Calculated properties

Q: What does r²SCAN give for lacunar spinel GaTa4Se8?
A: The bulk modulus (K) is 81 GPa.

Task: estimate the r²SCAN result for Mg2HfV in P4/m, no. 83.
Answer: mean atomic volume 20.1 Å3/atom

Q: What does r²SCAN give for chalcopyrite AgGaS2 in I-42d (remark: doubtful: two programs disagree under PBEsol)?
A: The c-axis κ_lat at 300 K is 1.187 W/(m·K) and the mean phonon thermal conductivity κph at 300 K, excluding phonon-isotope scattering is 1.302 W/(m·K).
In experiments on it, the thermal conductivity is 1.4 W/(m K) (along c, 300 K).

Q: What does r²SCAN give for GdAuOSe in Cmme, no. 67?
A: The net magnetic moment μ is 0.00 μB per atom.

Q: What does r²SCAN give for Y6SeO12 in R-3, no. 148?
A: The electron polaron coupling constant α is 2.71, the Eb (electron polaron) is 195 meV, the polaronic electron mass is 1.8 m0, the hole Fröhlich coupling constant is 5.21, the h⁺ polaron binding energy is 392 meV and the average longitudinal optical (LO) phonon energy is 69 meV.

Task: estimate the HSE06 result for Cu3TaTe3Se in R3m.
Answer: high-frequency dielectric constant 7.51, index of refraction (n) 2.74, Δn 0.092, R (below Eg) 0.217 and electronic polarizability volume 32.5 Å³ per formula unit

Task: estimate the r²SCAN result for TaW2Mo in Immm, no. 71.
Answer: real relative permittivity (n² − k²) at 633 nm -1.2 and absorptive part ε2 of the complex permittivity for 633 nm light 24

Task: estimate the HSE06 result for the (100) surface of MgZn2SSe2 in Imm2 (9.9 Å film).
Answer: surface energy per unit area 0.41 J m-2

Q: What does r²SCAN+rVV10 give for ordered KI0.375Br0.125Cl0.5 in R-3m, no. 166?
A: The electron eff. mass (ab plane) is 0.43 m0 and the electron effective mass along c is 0.39 m0.

Q: What does r²SCAN+U give for the (110) FeSnF6 surface in P-1, no. 2 (terminated by F over 2 F)?
A: The local magnetic moment of the topmost Fe atoms is 3.42 μB.

Q: What does r²SCAN give for TaMnFe in Imma, no. 74?
A: The Fermi-level density of states g(EF) in the presence of SOC is 0.55 per eV per atom and the atomization energy per atom with SOC is 5.21 eV atom⁻¹.

Q: What does r²SCAN+rVV10 give for a neutral sulfur monovacancy (VS) in LuInS2 in R-3m, no. 166 (S-rich conditions)?
A: The ΔEf is 4.04 eV.

Task: estimate the the study of a defect (r²SCAN+rVV10, against HSE06's band edges) result for a hydrogen interstitial (H_i) in CuBTe2 in I-42d, no. 122.
Answer: defect formation energy for a midgap Fermi level, minimized over the allowed atomic chemical potentials 0.91 eV

Task: estimate the r²SCAN result for the (001) surface of Cr2SiO5 in I41/amd.
Answer: surface energy per unit area 1.68 J m-2

Task: estimate the r²SCAN result for the (010) tricopper silicide surface in Pmmn, no. 59 (terminated by half a layer of CuSi over 2 Cu).
Answer: work function Φ 4.58 eV

Q: What does r²SCAN give for Sr2GdBiO6 in P21/c, no. 14 (remark: the magnetic order is undecided)?
A: The net magnetic moment μ is 0.00 μB per atom.

Task: estimate the PET-OMat-S (machine-learned potential) result for silver gallium ditelluride in R3m, no. 160.
Answer: heat of formation -0.21 eV atom⁻¹
As measured, AgGaTe2 (I-42d) has a formation enthalpy of -0.3633 eV/atom.

Task: estimate the r²SCAN result for La2RhN3 in Immm, no. 71.
Answer: resistivity × MFP, worst axis 85.4 ×10⁻¹⁶ Ω m²

Task: estimate the HSE06 result for TlCuMnCl5 in C2/c, no. 15.
Answer: calculated bandgap 1.16 eV

Q: What does r²SCAN+U+rVV10 give for Na2MnI2Br2 in Cmmm, no. 65?
A: The net magnetic moment μ is 0.00 μB per atom.

Task: estimate the r²SCAN+rVV10 with HSE06 band edges result for the GeSe/ZrS3 vdW heterojunction (remark: unreliable, as it has next to no gap; this method failed a lab check: barrier for holes).
Answer: valence band offset Ev(ZrS3) − Ev(GeSe) -1.61 eV

Q: What does r²SCAN give for the hafnium-nitrogen pair (HfY–NO) in cubic yttrium(III) oxide?
A: The binding energy of the complex for Hf_Y (q = +1) + N_O (q = +2) → (Hf_Y-N_O) (q = +3) (isolated defects minus complex) is -0.37 eV, the binding energy of the complex for Hf_Y (q = +1) + N_O (q = 0) → (Hf_Y-N_O) (q = +1) (isolated defects minus complex) is 0.33 eV, the binding energy of the complex for Hf_Y (q = +1) + N_O (q = -1) → (Hf_Y-N_O) (q = 0) (isolated defects minus complex) is 0.70 eV and the binding energy of the complex for Hf_Y (q = 0) + N_O (q = -1) → (Hf_Y-N_O) (q = -1) (isolated defects minus complex) is 0.45 eV.

Task: estimate the r²SCAN result for ordered SnSe0.8Te0.2 in R-3m, no. 166 (lattice fixed to that of Pb5Se4Te).
Answer: lowest zone-center optical phonon frequency (negative if imaginary) -81.16 cm^-1

Q: What does HSE06 give for S 2p3/2 core electrons in cooperite (platinous sulfide)?
A: The EB referred to the valence-band maximum (VBM) is 161.65 eV.

Task: estimate the r²SCAN result for the (100) K3AuSn4 surface in Pmmn, no. 59 (terminated by Sn over K3AuSn2).
Answer: energy of occupied surface states above the valence band maximum 0.37 eV and mean tensile surface stress (τ11 + τ22)/2 0.0 N/m

Q: What does r²SCAN give for NbMoNi6 in Pmm2, no. 25?
A: The 44 component of the elastic stiffness tensor in Voigt notation is 95.9 GPa, the 55 component of the elastic stiffness tensor in Voigt notation is 71.6 GPa and the 66 component of the elastic stiffness tensor in Voigt notation is 60.7 GPa.

Task: estimate the r²SCAN result for calcium magnesium silicide in P-62m, no. 189.
Answer: average electron effective mass 0.18 m0

Task: estimate the r²SCAN+rVV10 result for K2Sn3Cl8 in C2/m, no. 12.
Answer: number of 3p electrons per potassium atom in filled states 6.0, centroid of the occupied K 3p PDOS (E_VBM = 0) -12.48 eV, number of 5s electrons per tin atom in filled states 1.9, centroid of the occupied Sn 5s PDOS (E_VBM = 0) -4.45 eV, number of 5p electrons per tin atom in filled states 1.4 and number of 3p electrons per chlorine atom in filled states 5.5

Q: What does PBEsol give for Sr2NbO4 in I4/mmm?
A: The bulk modulus B is 140 GPa.

Q: What does r²SCAN give for Sc2Pt2Ag in P4/mbm, no. 127?
A: The heat of formation is -1.00 eV atom⁻¹.

Q: What does r²SCAN give for YSc2 in C2/m, no. 12?
A: The electronic density of states at the Fermi level N(EF) is 0.77 per eV per atom.

Q: What does PBEsol give for La2Y2Pt2O in I4/mmm, no. 139 (remark: without LO-TO splitting)?
A: The maximum zone-center phonon frequency (no LO-TO splitting) is 360 cm^-1.